Calculated properties

formula, space group, case, functional, remark, calculated band gap Eg [eV], measured
tetragonal ordered Mg0.5Hg0.5S, "P-4m2, #115", "+2% (001) biaxial strain, out-of-plane dimension fixed", WC, -, 0.97, -
A15 W3Si, -, -, rev-vdW-DF2, -, 0.00, "band gap = 0 eV (A15, a metal, no gap)"
hexagonal KTlTe (potassium thallium telluride), "P63/mmc, #194", -, HSE06 hybrid DFT, -, 0.46, -
trigonal ordered CdSe0.5Te0.5, "P3m1, #156", "(0001) biaxial strain, ε = +3%", GW (G₀W₀@PBE), -, 0.85, -
post-perovskite CaPtO3, -, -, HSE06 hybrid DFT, -, 3.09, -
tetragonal GdCoSi (gadolinium cobalt silicide), "P4/nmm, #129", -, r2SCAN meta-GGA, -, 0.00, -
monoclinic LiLaSiO4, "Cc, #9", -, HSE06 hybrid DFT, -, 6.99, -
rhombohedral LiCuS (lithium copper sulfide), "R-3m, #166", -, HSE06 hybrid DFT, -, 2.35, "LiCuS (phase not stated): optical gap = 2.0 eV (assuming indirect transition, sputtered film, optical transmission and reflection)"
rhombohedral BeZnS2 (beryllium zinc sulfide), "R3m, #160", -, HSE06@PBE, -, 3.91, -
orthorhombic PbS (lead sulfide), "Cmcm, #63", -, HSE06 hybrid DFT, -, 1.61, PbS (phase not stated): band gap = 0.41 eV (bulk crystal)
tetragonal Ru-Cr-Ag compound Ru2CrAg2, "I4/mmm, #139", at p = 7.5 GPa, GGA-PBE, -, 0.00, -
zinc-blende BP, F-43m, -1.2% uniaxial strain along [111], GW (G₀W₀@PBEsol), -, 1.78, unstrained BP (F-43m): band gap = 2.1 eV
Ir2GaGe3, Cm, -, r2SCAN meta-GGA, -, 0.00, -
LiTbMnN2, P3m1, -, r2SCAN meta-GGA, 4f levels left out, 1.14, -
NaN3, P3121, -, PBE0, -, 6.67, -
Li3TaO4, P2/c, -, evGW0, -, 7.60, "Li3TaO4 (alloy, Fm-3m): band gap = 4.65 eV"